DFT results

## Cd3ZnS4 (space group P-43m)
DFT-r2SCAN results
isochoric specific heat capacity (298 K): 0.347 J g⁻¹ K⁻¹

## YPtAl (space group Pnma), (101) slab, top layer YPt, then Y
DFT-r2SCAN results
displacement of surface platinum atoms away from the middle of the slab: -0.28 Å
displacement of surface yttrium atoms away from the middle of the slab: -0.07 Å

## MnVO(PO₄) (space group P1̄)
r²SCAN+U results
convex hull distance ΔE_hull: 49 meV per atom
crystallographic density Dx: 3.91 g/cm³

## Y₃Cu₂Si₄ (space group C2/m)
DFT-r2SCAN results
interband ε2 at 0.5 eV: 39
interband ε2 at 0.75 eV: 27
interband ε2 at 1 eV: 21
interband ε2 at 1.25 eV: 20
interband ε2 at 1.5 eV: 19
interband ε2 at 2 eV: 16

## (TiₓZr₁₋ₓ)₂S (x = 0.75) (space group Pnnm), random mixed crystal
DFT-r2SCAN results
mixing enthalpy: 29.9 meV per atom
regular-solution interaction parameter: 0.239 eV per shared site
crystallographic density Dx: 5.27 g/cm³
excess volume over the linear Vegard interpolation between end members: 0.9 %

## Magnéli phase W₁₀O₂₉
DFT-r2SCAN results
volume per atom: 13.8 Å³/atom
lab value: volume = 13.67 Å³/atom (diffraction)

## SrNb(BO₃)₂ (space group P1̄)
DFT-r2SCAN results
valence band effective density of states Nv at 300 K: 3.9e+20 cm^-3

## Al₃Ga₂PAs₄ (space group Imm2), at p = 0.5 GPa
PET-OMAD-S (machine-learned potential) results
minimum optical phonon frequency ω_min at the Γ point (imaginary modes negative): 61.86 cm⁻¹

## P-3m1 PtSe2(0001) on Pnma TiSi(001)
r²SCAN+rVV10 results
interfacial work of separation: 1.02 J m⁻²
shortest interfacial contact distance: 2.63 Å
contact potential difference V_CPD: 0.96 eV

## Ca₂NiPtN (space group P4/mmm)
DFT-r2SCAN results
minimum optical phonon frequency ω_min at the Γ point (imaginary modes negative): 50.14 cm⁻¹

## Y₆AlSi₂ (space group Immm)
DFT-r2SCAN results
bandwidth of hyperbolic dispersion: 0.00 eV
chroma C*: 1
L* value: 76
a* (redness/greenness): 1
CIELAB yellow-blue coordinate b*: 1
lowest plasma energy ħω_p over all polarisations: 1.23 eV

## ZrPt₂Se₆ (space group P3̄1m)
SCAN results
remark: doubtful: it includes the strain energy of another functional's geometry
E_f: -0.77 eV/atom

## Sr₂InSi (space group Amm2)
DFT-PBEsol results
reflectivity at 589 nm: 45.94 %
index of refraction at 589 nm: 3.061
optical extinction coefficient at a wavelength of 589 nm: 2.482
index of refraction at 193 nm: 1.016
optical extinction coefficient at a wavelength of 193 nm: 1.753

## hexagonal Ni₃N(101̄1)/rhombohedral LaCuO₂(112̄0) stack
r²SCAN+rVV10 results
remark: this method failed a lab check: work of separation
interfacial work of separation: 1.78 J m⁻²

## YbPd₂Si (space group Pnma)
DFT-r2SCAN results
electric field gradient (EFG) Vzz at palladium nuclei: 6.82 ×10²¹ V/m²
η of the EFG at Pd: 0.81
unsigned quadrupole coupling constant (QCC) of Pd: 109 MHz
frequency of the uppermost Pd NQR line: 29.7 MHz
electric field gradient (EFG) Vzz at silicon nuclei: 1.77 ×10²¹ V/m²
η of the EFG at Si: 0.42

## C11H7AuIN (space group P-1)
r²SCAN+rVV10 results
average Bader volume of N: 16.6 Å^3
average Bader volume of H: 6.8 Å^3
average Bader volume of Au: 30.2 Å^3
average Bader volume of C: 10.9 Å^3
average Bader volume of I: 48.4 Å^3